- AlNi3 (Pm-3m, polycrystal, 1587 K): Partial molar enthalpy of mixing of Al in Ni3Al with 25.1 at.% Pt replacing Ni (Ni-23.8Al-25.1Pt), at 1587 K, per mole of Al relative to pure liquid Al; negative is exothermic: value (experimental) -200.2 kJ/mol
- ZnO (P63mc, powder, wurtzite to rock salt, 298.15 K): standard enthalpy of the wurtzite-to-rock-salt transformation at 298.15 K, per mol ZnO: value (experimental) 11.7 kJ/mol
- BaSnO3 (Pm-3m, powder): Standard hydration enthalpy of BaSnO3 with 1 Sn in 8 replaced by In (BaSn0.875In0.125O3-d), per mole of H2O gas taken into the dopant's charge-compensating oxygen vacancies to form two OH defects; negative means exothermic: value (experimental) -69.46 kJ/mol
- CaMg(CO3)2 (R-3, powder, ordered to cation-disordered dolomite, 358 K): enthalpy of cation disordering, per mol of cations (lower limit): value (experimental) 6.97 kJ/mol